DFT (r2SCAN) run on tetragonal YPd₂Au in P4/mmm, wavelength: 633, thickness: 10 finished: least plasma energy over polarisations = 3.30 eV, reflectance at 633 nm = 55 %, plasmonic quality −ε1/ε2 at 633 nm = 0.00, lightness L* = 77, redness a* = 4, yellowness b* = -2
DFT-PBEsol run on HfMo2 in Fd-3m finished: volume = 17.5 Å³ per atom [experiment: volume = 17.93 Å³/atom (diffraction)]
DFT (r2SCAN) run on KPH2 in P21/m finished: volume = 20.2 Å³ per atom
a learned potential, quasi-harmonic to first order, on a structure that the potential relaxed and DFT didn't run on tetragonal CsTi₂OTe₂ in P4/mmm finished: mean linear thermal expansion at 300 K by a learned potential = 14.7 10⁻⁶/K, mean Grüneisen parameter at 300 K by a learned potential = 1.33, thermal pressure coefficient at 300 K by a learned potential = 2.04 MPa/K, thermal expansion along a at 300 K by a learned potential = 8.8 10⁻⁶/K, thermal expansion along b at 300 K by a learned potential = 8.8 10⁻⁶/K, thermal expansion along c at 300 K by a learned potential = 26.7 10⁻⁶/K
DFT (r2SCAN) run on LiScPtSi in F-43m finished: density = 7.75 g/cm³, energy above competing phases = -25 meV/atom, cohesive energy = 4.97 eV/atom
DFT (r2SCAN) run on CaPt2Zn2 in I4/mmm finished: resistivity at 300 K of a square wire 8 nm wide in r2SCAN = 20.5 μΩ cm
AM05 run on cubic Mo in Im3̄m, P = 10 GPa finished: volume = 14.7 Å³ per atom [experiment: Mo (Im-3m) at ambient pressure: volume = 15.58 Å³/atom (diffraction)]
DFT (r2SCAN) run on rhombohedral ordered UAs₀.₅P₀.₅ in R3̄m (remark: the crystal is unstable) finished: energy given off in reacting with ice = 1.91 eV per molecule
optB88-vdW run on β-CdH₂O₂, free-standing 2D crystal, layer count 1 finished: cleavage energy = 0.60 J/m²
DFT (r2SCAN) run on D022 NbAl3 in I4/mmm finished: highest vibration at Γ, without the longitudinal shift = 366 cm⁻¹, lowest optical vibration = 175 cm⁻¹, root-mean-square frequency of the vibrations = 263 cm⁻¹
DFT-PBE run on Cu in Fm-3m, at 12 GPa finished: volume = 11.1 Å³ per atom [experiment: Cu (Fm-3m) at ambient pressure: volume = 11.60 Å³/atom (diffraction)]
r²SCAN+rVV10 run on monoclinic Nb₃Se₅Br₇ in P2₁/m finished: volume = 27.2 Å³ per atom